First-principles data

YbCo2Al8 (Pbam) was studied in DFT-r2SCAN, where its C11 equals 212 GPa, its C12 equals 52.7 GPa, its C13 equals 57.3 GPa, its C22 equals 196 GPa, its C23 equals 67.0 GPa and its C33 equals 218 GPa.
Pb2Te3 (C2/c) was studied in r2SCAN+rVV10, where its V/N equals 34.2 Å^3/atom.
La2MnCuAs2O2 (P-4m2) was studied in r2SCAN + spin-orbit coupling, where its magnetocrystalline anisotropy constant equals -0.15 MJ/m³, its MCA energy equals -0.14 meV per magnetic atom and its μ₀M_spin equals 0.31 T.
Electrons in BaZnTiSe4 (P4/nbm) was studied in r2SCAN + spin-orbit coupling, where its Seebeck coefficient (1e+18 cm⁻³ doping, 600 K) equals -715 uV/K, its Seebeck coefficient (1e+19 cm⁻³ doping, 600 K) equals -517 uV/K, its Seebeck coefficient (1e+20 cm⁻³ doping, 600 K) equals -326 uV/K and its Seebeck coefficient (1e+21 cm⁻³ doping, 600 K) equals -161 uV/K.
Within DFT-HSE06, K3Mo2Br9 (P63/m) is found to have a largest absolute integrated magnetization in any Mo atomic sphere of 2.14 Bohr magnetons.
Sr2Pd3PtAs4 (P-4m2) was studied in DFT-r2SCAN, where its formation enthalpy equals -0.82 eV per atom.
WFeIrRh (I-4m2) was studied in DFT-PBEsol, where its formation enthalpy equals -0.21 eV per atom.
ZrMoIr6 (P4/mmm) was studied in MN15-L, where its electronic DOS in a window of about ±0.2 eV centered on the Fermi energy equals 0.374 states/eV per atom.
C20H38N2O8 (P-1) was studied in r2SCAN+rVV10, where its 2p-projected electron count per N site in the occupied bands equals 3.4 and its VBM-referenced center of mass of the occupied N 2p partial DOS equals -4.66 eV.
Ir2Si on Si(110) was studied in r2SCAN with HSE06 band edges (remark: this method failed its lab check), where its φ_Bn equals 0.68 eV and its φ_Bp equals 0.44 eV.
K2NiF4-type Sr2MnO4 was studied in r2SCAN+U, where its energy offset ΔE to the next same-spin valence band equals 0.01 eV.
FeNi3(111) [Pm-3m] on a TaNi3(001) [Pmmn] substrate was studied in r2SCAN+rVV10, where its work of separation W_sep equals 4.78 J m-2, its minimum interfacial distance equals 2.36 angstrom and its work function of FeNi3 minus that of TaNi3 equals 0.203 eV.
MoP2(111) [Cmc21] on top of Sb2S3(100) [Pnma], lattice match 2 was studied in r2SCAN+rVV10 with HSE06 band edges (remark: this method failed a lab check: a barrier's change between two metals on one substrate), where its φ_Bn equals 0.558 eV and its φ_Bp equals 1.23 eV.
Ba2MnP2 (Ibam) was studied in r2SCAN+rVV10 shifted to the HSE06 gap, where its refractive index extrapolated to infinite wavelength equals 2.99, its electronic part of the relative permittivity (ε_el) equals 8.95, its RI at 589 nm equals 3.46, its birefringence Δn at long wavelengths equals 0.271, its Δn(589 nm) equals 0.985 and its absorption threshold for vertical transitions at α = 1 μm⁻¹ equals 1.46 eV.
CoPt(001) [P4/mmm] on a NbGa3(001) [I4/mmm] substrate was studied in r2SCAN+rVV10, where its work of separation W_sep equals 4.52 J m-2, its minimum interfacial distance equals 2.53 angstrom and its work function of CoPt minus that of NbGa3 equals 0.0738 eV.
Na6I5Br (C2/m) was studied in r2SCAN+rVV10, where its convex hull distance ΔE_hull equals 7 meV atom⁻¹, its cohesive energy (E_coh) equals 2.82 eV per atom, its D_calc equals 3.74 g/cc and its DFT+SOC formation energy equals -1.507 eV per atom.
Ba5(BO3)3Cl (C2221) was studied in r2SCAN shifted to the HSE06 gap, where its refractive index at 589 nm for light polarized along a equals 1.77, its RI at 589 nm (along b) equals 1.76 and its refractive index along the c axis at 589 nm equals 1.75.
Within DFT-PBEsol, Ca3Mg4 (P63/m) is found to have an electronic DOS in a window of about ±0.4 eV centered on the Fermi energy of 0.815 states/eV per atom, a G_VRH of 5.01 GPa, a VRH Young's modulus of 14.11 GPa, a C11 of 27.70 GPa, a C12 of 25.67 GPa and a C13 of 18.61 GPa.
Within DFT-r2SCAN, HfZr2Ni3PdAs4 (Pm) is found to have a plasma frequency ω_p of 1.03 eV, an rms Fermi velocity ⟨v_F²⟩^(1/2) of 2.42 ×10⁵ m/s, a ρλ of 120 ×10⁻¹⁶ Ω m², a lowest free-carrier plasma energy of 0.80 eV, a maximum Drude plasma frequency of 1.19 eV and an electrical resistivity times electron mean free path (ρ·λ) for transport along the best axis of 86.0 ×10⁻¹⁶ Ω m².
AgBi12In19O48 (P-1) was studied in r2SCANh, where its magnetization M equals 0.00 μ_B/atom.
Within DFT-r2SCAN, the V_Bi (q = 0) defect in Bi3IrO7 (P-1) (Wyckoff position 2i (0.24, 0.56, 0.36), Bi-rich limit) is found to have a formation energy without structural relaxation of 6.15 eV and a change in total magnetic moment of 0.3 Bohr magnetons.
When CO2 (Pa-3) at ambient pressure is measured, the volume is 14.82 Å³/atom (150 K, diffraction). Within DFT (LDA), CO2 (P42/mnm) (at 1.5 GPa) is found to have a V/N of 11.4 Å^3/atom.
Within r2SCAN+U and HSE06, BiMn2O2(AsO4) (Pnma) (remark: has imaginary modes) is found to have an electronic part of the relative permittivity (ε_el) of 3.76, an optical refractive index of 1.94, a birefringence magnitude of 0.121, an optical reflectivity at photon energies below E_g of 0.102, a high-frequency polarizability α_∞ of 16.0 Å³ per formula unit and a highest polar LO phonon frequency of 901 cm⁻¹.
Ba2La2O2S3 (C2/m) was studied in DFT-PBEsol (remark: doubtful: it relaxed to a cell whose proportions differ from the given one's by over 8%), where its lowest optical-branch frequency at the BZ center (negative for an imaginary mode) equals 64.01 cm⁻¹, its mean clamped-ion dielectric constant equals 5.178 and its long-wavelength refractive index n_∞ averaged over polarisation directions equals 2.276.
Within DFT-r2SCAN, C on Al's site next to C on Al's site in α-Al2O3 (R-3c) (remark: C_Al–C_Al(-4) may not be converged; C_Al–C_Al(-6) may not be converged) is found to have an ε(4−/6−) − E_v of 6.08 eV.
Within DFT-r2SCAN, BaMg6Al2 (P4/mmm) is found to have an EFG V_zz (Ba) of 4.55 ×10²¹ V/m², a quadrupole asymmetry parameter for barium of 0.00, a modulus of the barium nuclear quadrupole coupling e²Qq/h of 26.0 MHz, a highest NQR transition frequency for Ba of 13.0 MHz, an EFG V_zz (Al) of 0.84 ×10²¹ V/m² and a quadrupole asymmetry parameter for aluminum of 0.00.
Within r2SCAN+rVV10, VIr3(110) [Pm-3m] on a GdScO3(100) [Pnma] substrate is found to have a minimum interfacial distance of 1.81 angstrom and a potential step due to the interface dipole of 0.74 eV.
The In_Ta defect in a-Ta–O (28.6 at.% Ta and 71.4 at.% O) (mean of the individual site values) was studied in DFT-HSE06 (remark: this method missed its lab check; a learned potential made the glass; only 1 of 6 sites gave a value), where its unrelaxed charge transition level from E_VBM, -2 → -1 in the -2 geometry equals 0.12 eV and its unrelaxed charge transition level, energy below E_CBM, -2 → -1 in the -2 geometry equals 4.77 eV.
Within r2SCAN+rVV10, Cs5SbO4F2 (Amm2) is found to have a convex hull distance ΔE_hull of 30 meV atom⁻¹, a cohesive energy (E_coh) of 3.78 eV per atom, a D_calc of 4.75 g/cc and a DFT+SOC formation energy of -2.120 eV per atom.
Hf3ZrS8 (R-3m) was studied in r2SCAN+rVV10 and r2SCAN, where its vibrational frequency with the highest IR intensity equals 154 cm⁻¹, its intensity of the strongest infrared line equals 6452 km/mol, its total IR intensity equals 8051 km/mol and its highest polar LO phonon frequency equals 334 cm⁻¹.
In experiments on unstrained Ga2O3 (β, monoclinic, C2/m), the smallest direct gap is 4.76 eV. monoclinic Ga2O3 ((100)-plane biaxial strain: +1.2%) was studied in optB86b-vdW, where its calculated minimum vertical band gap equals 2.344 eV.
Within PET-MAD-S 1.6 (machine-learned potential), Mg2Cd5STe6 (R3m) (+2.4% (0001) biaxial strain, out-of-plane dimension fixed) is found to have a lowest optical-branch frequency at the BZ center (negative for an imaginary mode) of 16.19 cm⁻¹.